First-principles data

r2SCAN predicts that S3ScU (space group Cmcm) has an electron mass (along a) of 0.91 m_e, an electron mass (along c) of 6.3 m_e and an electron mass (along b) of 15 m_e.
r2SCAN+rVV10 shifted to the HSE06 gap predicts that Cs2Ag2ZrS4 (space group P42/mcm) has an onset of direct absorption at 1 per μm of 3.65 eV, a calculated onset above band gap of 0.57 eV, an onset of direct absorption at 10 per μm of 3.88 eV, a direct absorption at 589 nm of 0.00 per μm and an efficiency of an ideal solar cell 0.5 μm thick by direct absorption of 0.6 %.
r2SCAN gives Gd4S12Si3 (space group R3c) (600 K) a lattice thermal conductivity (a) of 0.38 W/(m K), a lattice thermal conductivity (b) of 0.38 W/(m K) and a lattice thermal conductivity (c) of 0.54 W/(m K).
r2SCAN gives Sr5Nb5O17 (space group Pnnm) an elastic constant (C44) of 67.8 GPa, an elastic constant (C55) of 96.5 GPa and an elastic constant (C66) of 38.4 GPa.
rSCAN gives Br6CsI3Rb2 (space group C2/m) (remark: doubtful: it includes the strain energy of another functional's geometry) a formation energy of -1.20 eV per atom.
r2SCAN predicts that MnNa2Se4U (space group P2/m) has an energy above hull of 28 meV/atom, a cohesive energy of 4.00 eV/atom and a density of 5.54 g/cm³.
r2SCAN gives BiCs2In7 (space group P-4m2) an electrons per atom (filled shells, Cs 5p) of 5.9, a band centre from the Fermi level (filled shells, Cs 5p) of -9.50 eV, an electrons per atom (filled shells, In 5s) of 1.2, a band centre from the Fermi level (filled shells, In 5s) of -5.17 eV, an electrons per atom (filled shells, In 5p) of 2.0 and a band centre from the Fermi level (filled shells, In 5p) of -2.53 eV.
HSE06 gives MgO4Zn3 (space group Cmmm) (uniaxially strained by -1.2% along [100]) a calculated band gap of 3.19 eV. Experiment gives Mg0.25Zn0.75O (alloy, wurtzite, P63mc) a band gap of 3.8 eV (film, 300 K, optical absorption).
PBEsol predicts that the (110) MoTe4Ti4 surface (space group I4/m) has a surface energy of 0.45 J/m².
HSE06 with spin–orbit coupling predicts that p-type conduction in lithium metatantalate (LiTaO3) (space group Cmcm) has a highest power factor over relaxation time (300 K) of 13 ×10¹⁰ W/(m K² s), a highest power factor over relaxation time (600 K) of 40 ×10¹⁰ W/(m K² s) and a highest power factor over relaxation time (900 K) of 56 ×10¹⁰ W/(m K² s).
r2SCAN+U+rVV10 gives Cl4K2V (space group I4/mmm) an energy above hull of 24 meV/atom and a density of 2.43 g/cm³.
r2SCAN shifted to the HSE06 gap gives AgO12Pu3Tl2 (space group C2/m) a refractive index at 589 nm (at 9° from a) of 2.52, a refractive index at 589 nm (along b) of 2.75 and a refractive index at 589 nm (nearly perpendicular to the ab plane) of 2.90.
r2SCAN gives Y2MnC2 (space group C2/m) an elastic constant (C11) of 209 GPa, an elastic constant (C12) of 46.6 GPa, an elastic constant (C13) of 51.9 GPa, an elastic constant (C22) of 240 GPa, an elastic constant (C23) of 40.0 GPa and an elastic constant (C33) of 194 GPa.
r2SCAN+D3(BJ) gives a two-dimensional crystal of CSb2Ta2 (space group R-3m) (1 monolayer) a formation energy of -0.29 eV per atom.
r2SCAN gives IrN2 (space group P21/c) a density of 13.31 g/cm³, an energy above competing phases of 323 meV/atom and a cohesive energy of 5.26 eV/atom.
HSE06 predicts that the point defect V_S in GaS5ScSr2 (space group Cmc21) (4a site at (0, 0.29, 0.02)) (remark: further charges may be stable) has a transition level above valence band (+2/+1) of 2.13 eV, a transition level below conduction band (+2/+1) of 0.80 eV, a transition level above valence band (+1/0) of 2.80 eV and a transition level below conduction band (+1/0) of 0.13 eV.
r2SCAN gives CaGaIrO6 (space group P-31c) (300 K) a cubic forces at classical thermal displacements percent of harmonic of 17, a four phonon percent of heat carrying phonons scattering of 5 and a tunnelling percent of conductivity of 8.
HSE06 gives C4H18Cl3GdN6O8 (space group C2/c) a calculated band gap of 6.22 eV.
r2SCAN+rVV10 shifted to the HSE06 gap predicts that BrRhTe2 (space group C2/m) has a calculated onset above band gap of 0.70 eV, an onset of direct absorption at 10 per μm of 1.71 eV, a direct absorption at 589 nm of 29 per μm and an efficiency of an ideal solar cell 0.5 μm thick by direct absorption of 9.9 %.
PBEsol gives Al2Ir3Ti3 (space group R3m) a formation energy of -0.83 eV per atom.
r2SCAN gives F7NaRb2Zn2 (space group I4/mmm) an electrons per atom (filled shells, Rb 4p) of 6.0, a band centre from the valence band top (filled shells, Rb 4p) of -8.42 eV, an electrons per atom (filled shells, Zn 3d) of 10, a band centre from the valence band top (filled shells, Zn 3d) of -3.19 eV, an electrons per atom (filled shells, F 2p) of 5.8 and a band centre from the valence band top (filled shells, F 2p) of -2.57 eV.
rVV10 predicts that AlIn2La (space group P4/mmm) has a volume of 26.3 Å³ per atom.
r2SCAN gives As2GaNi7Sb2 (space group I4/mmm) a nearest neighbours (Ni–As) of 2.30 Å, a nearest neighbours (Ni–Ga) of 2.51 Å, a nearest neighbours (Ni–Ni) of 2.51 Å and a nearest neighbours (Ni–Sb) of 2.58 Å.
HSE06 gives the neutral point defect V_C in C2CrO6Rb (space group R-3) (40 atoms/cell) (remark: doubtful) a calculated widest gap near the Fermi level of 1.159 eV.